| compound | cell volume V, lab-measured |
|---|---|
| K3VO4 (I-42m, Z = 2, diffraction) | 285.2 Å³, or 17.82 Å³ per atom |
| Cs3Mn3V4O16 (P-1, Z = 1, diffraction) | 431.7 Å³, or 16.60 Å³ per atom |
| NbS2 (rhombohedral, R3m, hexagonal axes, 9 atoms per cell) | 171 Å³, or 19.00 Å³ per atom |
| LaHg2 (AlB2 type, P6/mmm, 3 atoms per cell, structure type tentative, X-ray diffraction) | 77.03 Å³, or 25.68 Å³ per atom |
| WC (hexagonal, P-6m2, 2 atoms per cell) | 21.04 Å³, or 10.52 Å³ per atom |
| WC (hexagonal, P-6m2, 2 atoms per cell) | 20.53 Å³, or 10.26 Å³ per atom |
| Zn2TiO4 (inverse spinel, Fd-3m, 56 atoms per cell) | 609.8 Å³, or 10.89 Å³ per atom |
| Ti3Sb (Pm-3n, 8 atoms per cell, diffraction) | 142.1 Å³, or 17.76 Å³ per atom |
| Mn3O4 (hausmannite, I41/amd, Z = 4) | 312.2 Å³, or 11.15 Å³ per atom |
| WO3 (P4/nmm, Z = 2, diffraction) | 110.7 Å³, or 13.83 Å³ per atom |
| Bi8Te9 (R-3m, hexagonal axes, Z = 3) | 1735 Å³, or 34.02 Å³ per atom |
| PbS (galena, Fm-3m, Z = 4, synthetic, undoped) | 208.1 Å³, or 26.01 Å³ per atom |
| PuTe (NaCl type, Fm-3m, Z = 4, 298 K) | 235.7 Å³, or 29.47 Å³ per atom |
| Fe(BW)2 (P4/mbm, Z = 2) | 102.4 Å³, or 10.24 Å³ per atom |
| NaWO3 (perovskite, Pm-3m, Z = 1) | 57.51 Å³, or 11.50 Å³ per atom |
| CuTi2S4 (spinel, Fd-3m, Z = 8) | 998.2 Å³, or 17.83 Å³ per atom |
| YbBPd3 (Pm-3m, 5 atoms per cell, diffraction) | 68.32 Å³, or 13.66 Å³ per atom |
| TlAlF4 (KAlF4 type, P4/mmm, Z = 1) | 83.01 Å³, or 13.84 Å³ per atom |
| NH11PtC5O2SCl2 (P1, Z = 2, 130 K, diffraction) | 509.5 Å³, or 11.08 Å³ per atom |
| H4C3O (Pbca, Z = 8, 150 K, diffraction) | 646.7 Å³, or 10.10 Å³ per atom |
| Ba3CaNb2O9 (P-3m1, 15 atoms per cell, powder X-ray diffraction) | 220.1 Å³, or 14.67 Å³ per atom |
| Na4Th2Te3O15 (R-3c, hexagonal axes, 288 atoms per cell, 293 K, diffraction) | 3839 Å³, or 13.33 Å³ per atom |
| ZrB2 (P6/mmm, 3 atoms per cell) | 30.72 Å³, or 10.24 Å³ per atom |
| BaAl2Si2 (Pnma, 20 atoms per cell, 90 K, diffraction) | 463.4 Å³, or 23.17 Å³ per atom |